Formula; Space group; Case; Theory; Remark; Volume [Å³/atom]; lab value
Pb3Ge2O10; C2/m; -; r2SCAN; -; 12.0; -
ordered In0.2Ga0.2Al0.6P; R3m; -; SCAN; -; 21.4; -
Sr3V2O8; R-3m; -1.5% biaxial strain in the (0001) plane; CHGNet 0.3.0 (machine-learned potential); -; 14.4; unstrained Sr3V2O8 (R-3m): volume 14.10 Å³/atom (diffraction)
C4H6N4O8; P-1; -; r²SCAN+rVV10; -; 9.7; volume 10.52 Å³/atom (297 K, diffraction)
ZrCoAs; F-43m; -2.4% biaxial strain in the (001) plane; SCAN0; -; 15.2; -
Na2AgScCl6; R-3; -; PBEsol; -; 23.8; -
MoRe2Te6; C2/m; P = 4 GPa; r²SCAN+rVV10; -; 23.2; -
ordered Zr0.5Ti0.5Co; Fm-3m; -; EAM (force field); -; 15.0; -
CdGeLi3P3; Cc; -; r2SCAN; -; 18.5; -
Lu0.5Bi1.5Sn2O7; Fd-3m; random alloy; r2SCAN; The cell didn't keep the structure that is given, since the atoms of one kind of site moved 0.31 Å together, so its values are those of a distorted form; 13.6; -
MgO3Zn2; I4/mmm; P = 4.5 GPa; PET-MAD-S 1.6 (machine-learned potential); -; 9.4; -
Ag4AlTi; Cmmm; -; r²SCAN+SOC; -; 16.5; -
Ca0.746La0.254; Fm-3m; random alloy; r2SCAN; -; 41.6; -
Y4CoAu3; P4/mmm; -; r2SCAN; -; 22.2; -
BiBr6CsZn; P312; -; SOGGA; -; 38.4; -
CaIrF6·2H2O; P21/c; -; r2SCAN; -; 10.7; volume 10.93 Å³/atom (296 K, diffraction)